{"compound": "amorphous MgAl2O4", "method": "r2SCAN+rVV10", "remark": "a learned potential made the glass; this method failed its lab check; its conductivities tend to be low", "kAF (T = 300 K) [W/mK]": 1.50, "Dth at room temperature [mm²/s]": 0.605}
{"compound": "Cu2MgSiSe4", "space_group": "I-42m, No. 121", "method": "r²SCAN", "Si–Se nearest-neighbor distance [Å]": 2.30, "Cu–Se nearest-neighbor distance [Å]": 2.41, "Mg–Se nearest-neighbor distance [Å]": 2.59}
{"compound": "RbBaUBr6", "space_group": "P-31c, No. 163", "method": "r2SCAN+U", "Rb 4p orbital occupancy per atom": 6.0, "barycentre of the filled part of the Rb 4p band referenced to the valence band edge Ev [eV]": -11.37, "Ba 5p orbital occupancy per atom": 6.0, "barycentre of the filled part of the Ba 5p band referenced to the valence band edge Ev [eV]": -13.42, "U 6d orbital occupancy per atom": 1.7, "U 5f orbital occupancy per atom": 3.2}
{"compound": "Al5O3N3", "space_group": "Pmm2, No. 25", "method": "r²SCAN", "second-order elastic constant C11 [GPa]": 358, "second-order elastic constant C12 [GPa]": 16.9, "second-order elastic constant C13 [GPa]": 112, "second-order elastic constant C22 [GPa]": 267, "second-order elastic constant C23 [GPa]": 76.2, "second-order elastic constant C33 [GPa]": 188}
{"compound": "ZnCoSnO4", "space_group": "Imma, No. 74", "system": "600 K", "method": "r2SCAN+U", "third-order force as a percentage of the second-order force for classical thermal displacements": 23, "percent of heat-carrying phonon scattering due to four-phonon processes": 9, "coherences' conductivity κC as a percentage of total lattice thermal conductivity": 6}
{"compound": "LaYIr2P2O2", "space_group": "P4mm, No. 99", "method": "r²SCAN", "average atomic basin volume of lanthanum from Bader analysis [Å3]": 18.8, "average atomic basin volume of yttrium from Bader analysis [Å3]": 13.4, "average atomic basin volume of iridium from Bader analysis [Å3]": 18.8, "average atomic basin volume of phosphorus from Bader analysis [Å3]": 18.0, "average atomic basin volume of oxygen from Bader analysis [Å3]": 13.0}
{"compound": "Sc5ZrIn4", "space_group": "P4/mmm, No. 123", "method": "r²SCAN", "d ln μ/d ln V of the magnetic moment μ": 0.56, "incompressibility K [GPa]": 72.8}
{"compound": "Ca4IrGa", "space_group": "C2/c", "method": "r²SCAN", "imaginary part of the interband dielectric function at 3 eV": 6.2, "imaginary part of the interband dielectric function at 5 eV": 4.5}
{"compound": "Cs3TbEr2Se6", "space_group": "C2/m, No. 12", "method": "r2SCAN+rVV10", "ΔHf [eV per atom]": -2.0}
{"compound": "Ba4TeSe3", "space_group": "R-3m, No. 166", "method": "DFT-LDA", "ΔHf [eV per atom]": -2.0}
{"compound": "NbNi5Zn2", "space_group": "I4/mmm, No. 139", "method": "r²SCAN", "ΔHf [eV per atom]": -0.3}
{"compound": "ErBi2O4Br", "space_group": "P4/mmm", "method": "r²SCAN", "average atomic basin volume of erbium from Bader analysis [Å3]": 12.3, "average atomic basin volume of bismuth from Bader analysis [Å3]": 20.1, "average atomic basin volume of oxygen from Bader analysis [Å3]": 13.1, "average atomic basin volume of bromine from Bader analysis [Å3]": 32.6}
{"compound": "In4Se3S(11-20) slab", "space_group": "R3m, No. 160", "method": "r2SCAN+rVV10", "surface energy [J/m2]": 0.8}
{"compound": "PdSe2", "space_group": "P2_1/c, No. 14", "system": "ε_biax = +2% in the (001) plane", "method": "r2SCAN+rVV10", "average volume per atom [Å3/atom]": 22, "measured": "unstrained PdSe2 (Pbca): volume 21.20 Å³/atom (diffraction)"}
{"compound": "C8H7BrN2", "space_group": "P2_1/c, No. 14", "method": "r2SCAN+rVV10", "average atomic basin volume of carbon from Bader analysis [Å3]": 9.9, "average atomic basin volume of hydrogen from Bader analysis [Å3]": 6.7, "average atomic basin volume of nitrogen from Bader analysis [Å3]": 13.5, "average atomic basin volume of bromine from Bader analysis [Å3]": 35.7}
{"compound": "Hf6RhAl2", "space_group": "P-62m, No. 189", "method": "r²SCAN", "unscreened free-electron (Drude) plasma energy [eV]": 3.70, "lowest bare plasma energy over all polarisations [eV]": 2.17, "lowest plasmon energy [eV]": 16.14, "αs (opaque sample) [%]": 44, "VLT (10 nm film) [%]": 23, "hyperbolic bandwidth [eV]": 0.00}
{"compound": "K4NaMn3Br12", "space_group": "Im-3m, No. 229", "method": "r2SCAN+U+rVV10", "Mn–Br nearest-neighbor distance [Å]": 2.53, "Na–Br nearest-neighbor distance [Å]": 2.78, "K–Br nearest-neighbor distance [Å]": 3.76}
{"compound": "ZnO", "system": "Zn–S defect pair (Zn_i–S_O)", "method": "HSE", "remark": "the host may rearrange around S_O(+2)", "pair binding energy (isolated defects minus complex) for Fermi energy at the valence band edge [eV]": 0.07}
{"compound": "HgBeTe2", "space_group": "I-42d, No. 122", "system": "vacancy on the Te sublattice, Δμ at the growth limit of lowest defect ΔHf", "method": "r2SCAN+rVV10 with HSE06 band edges", "formation energy (EF = Eg/2) [eV]": 1.58}
{"compound": "ScInSnCl6", "space_group": "P312, No. 149", "method": "r2SCAN+rVV10", "average volume per atom [Å3/atom]": 30}
{"compound": "Mg2Cu2AgZn5", "space_group": "P4/mbm, No. 127", "method": "r²SCAN", "density of states at the Fermi energy [per eV per atom]": 0.30}
{"compound": "NaCaTiTaO6", "space_group": "P2_1, No. 4", "system": "wavelength: 365", "method": "HSE06 with independent particles, at 365 nm", "n at 365 nm (HSE06, for ħω < direct Eg)": 2.26, "HSE06 birefringence at 365 nm (if below the direct band gap)": 0.031}
{"compound": "C8H19N3O2SSn2", "space_group": "P-1", "method": "r2SCAN+rVV10", "Sn 5p orbital occupancy per atom": 1.2, "barycentre of the filled part of the Sn 5p band referenced to the valence band edge Ev [eV]": -3.81, "C 2p orbital occupancy per atom": 3.1, "barycentre of the filled part of the C 2p band referenced to the valence band edge Ev [eV]": -5.06, "O 2p orbital occupancy per atom": 4.9, "barycentre of the filled part of the O 2p band referenced to the valence band edge Ev [eV]": -3.51}
{"compound": "PuSBr", "space_group": "Pmmn, No. 59", "method": "r2SCAN+rVV10", "ΔHf [eV per atom]": -2.0}
{"compound": "C2H12N6O6S2Zn", "space_group": "Fdd2", "system": "(100) surface, ending in H over N (out of NO), 2 H (out of H3N), CNS (out of CNSO), O (out of CNSO), O, H, HN (out of H3N), O (out of NO), H, ZnH2 and NO, from the bulk band edges", "method": "HSE", "conduction band minimum below the vacuum level [eV]": 0.4}
{"compound": "La7NiPt4", "space_group": "Cm", "method": "r²SCAN", "N_5d(EF) of La in states/(eV·La atom)": 0.94, "N_4f(EF) of La in states/(eV·La atom)": 0.10, "N_3d(EF) of Ni in states/(eV·Ni atom)": 0.20, "N_5d(EF) of Pt in states/(eV·Pt atom)": 0.083}
{"compound": "NaNi4P3", "space_group": "P4/mmm", "method": "r²SCAN", "Vzz at the Na nucleus [×10²¹ V/m²]": -0.25, "(Vxx − Vyy)/Vzz at the Na site": 0.00, "magnitude of e²qQ/h at the Na site [MHz]": 0.625, "highest ν_NQR(Na) [MHz]": 0.313, "Vzz at the Ni nucleus [×10²¹ V/m²]": -2.61, "(Vxx − Vyy)/Vzz at the Ni site": 0.67}
{"compound": "Cd4Mg3S6Se", "space_group": "R3m, No. 160", "method": "PET-OMat-S+D3(BJ) (machine-learned potential)", "average volume per atom [Å3/atom]": 24}
{"compound": "C3H5N2NaO4S", "space_group": "P2_1/c, No. 14", "method": "r2SCAN+rVV10", "b-axis hole effective mass [m_0]": 18, "hole mass 16° off the c-axis [m_0]": 21}
{"compound": "Zr6AlSb2", "space_group": "P-62m, No. 189", "system": "Sb-121 Moessbauer spectrometry", "method": "r²SCAN", "δIS (Sb, rel. to InSb) [mm/s]": 2.22, "e²qQ for Sb [mm/s]": -1.71, "Vzz at the Sb nucleus [×10²¹ V/m²]": 3.91, "(Vxx − Vyy)/Vzz at the Sb site": 0.00}
{"compound": "KY(TeO3)2", "space_group": "Pnma", "method": "r²SCAN", "ΔHf [eV per atom]": -2.0}
{"compound": "NdZnPO", "space_group": "R-3m, No. 166", "method": "r²SCAN", "highest polar LO phonon frequency [cm-1]": 533}